Computed values

LaNi₆Cr₇O₁₈ in R3̄, No. 148; HSE06; highest magnetic moment on any atom 2.49 Bohr magnetons; saturation magnetisation μ_0M_s 0.00 T; energy change from FM to the most stable non-FM ordering -36 meV per magnetic atom
CaNiMoO₄(O₂) in P1̄, No. 2; r2SCAN+U; highest magnetic moment on any atom 1.65 Bohr magnetons; saturation magnetisation μ_0M_s 0.00 T; energy change from FM to the most stable non-FM ordering -25 meV per magnetic atom
Ti4MnIn2Ga in P4/mmm; r2SCAN; highest magnetic moment on any atom 3.43 Bohr magnetons; saturation magnetisation μ_0M_s 0.00 T; unsigned degree of spin polarisation at EF 0.00 %; energy change from FM to the most stable non-FM ordering -52.5 meV per magnetic atom
Sr₃Ni₂O₆ in R3̄c, No. 167; r2SCAN (remark: the magnetic order is undecided); highest magnetic moment on any atom 1.63 Bohr magnetons; saturation magnetisation μ_0M_s 0.17 T; energy change from FM to the most stable non-FM ordering -1 meV per magnetic atom
NiW₂O₇ in Pa3̄, No. 205; r2SCAN+U+rVV10; highest magnetic moment on any atom 1.72 Bohr magnetons; saturation magnetisation μ_0M_s 0.00 T; energy change from FM to the most stable non-FM ordering -3 meV per magnetic atom
AgMg₁₉Ge₂₀N₄₀ in P1, No. 1; r2SCAN (remark: the magnetic order is undecided); highest magnetic moment on any atom 0.26 Bohr magnetons; saturation magnetisation μ_0M_s 0.01 T; energy change from FM to the most stable non-FM ordering -1 meV per magnetic atom
monoclinic CuF2 in P21/c; r2SCAN; highest magnetic moment on any atom 0.74 Bohr magnetons; saturation magnetisation μ_0M_s 0.00 T; energy change from FM to the most stable non-FM ordering -26.9 meV per magnetic atom; vs expt.: ordered moment 0.75 μB (for Cu, at 1.9 K, by neutron diffraction, on a powder)
PtVO₄ in P4̄2₁m, No. 113; r2SCAN+U; highest magnetic moment on any atom 0.87 Bohr magnetons; saturation magnetisation μ_0M_s 0.00 T; energy change from FM to the most stable non-FM ordering -5 meV per magnetic atom
TiNbN2 in P63/mmc; r2SCAN (remark: the magnetic order is undecided); highest magnetic moment on any atom 0.11 Bohr magnetons; saturation magnetisation μ_0M_s 0.05 T; unsigned degree of spin polarisation at EF 2 %; energy change from FM to the most stable non-FM ordering 1 meV per magnetic atom
olivine manganese orthogermanate; r2SCAN+U; highest magnetic moment on any atom 4.26 Bohr magnetons; saturation magnetisation μ_0M_s 0.00 T; energy change from FM to the most stable non-FM ordering -21 meV per magnetic atom
NiCr₂Se₄ in Fd3̄m, No. 227; r2SCAN; highest magnetic moment on any atom 2.86 Bohr magnetons; saturation magnetisation μ_0M_s 0.36 T; unsigned degree of spin polarisation at EF 79 %
Ca₂La₂Re₂O₉ in P321, No. 150; HSE06; highest magnetic moment on any atom 1.07 Bohr magnetons; saturation magnetisation μ_0M_s 0.00 T
Fe4Ti3O12 in C2/m; r2SCAN+U; highest magnetic moment on any atom 3.94 Bohr magnetons; saturation magnetisation μ_0M_s 0.00 T; energy change from FM to the most stable non-FM ordering -132 meV per magnetic atom
NiSn(BO₃)₂ in R3̄, No. 148; r2SCAN+U+rVV10 (remark: the magnetic order is undecided); highest magnetic moment on any atom 1.74 Bohr magnetons; saturation magnetisation μ_0M_s 0.25 T; energy change from FM to the most stable non-FM ordering 0.0 meV per magnetic atom
NiTiW3O12 in R-3; HSE06 (remark: the magnetic order is undecided); highest magnetic moment on any atom 1.75 Bohr magnetons; saturation magnetisation μ_0M_s 0.08 T
orthorhombic chromium orthovanadate; r2SCAN+U; highest magnetic moment on any atom 2.38 Bohr magnetons; saturation magnetisation μ_0M_s 0.00 T; energy change from FM to the most stable non-FM ordering -8 meV per magnetic atom; vs expt.: ordered moment 2.1 μB (CrVO4 type, for Cr, neutron diffraction)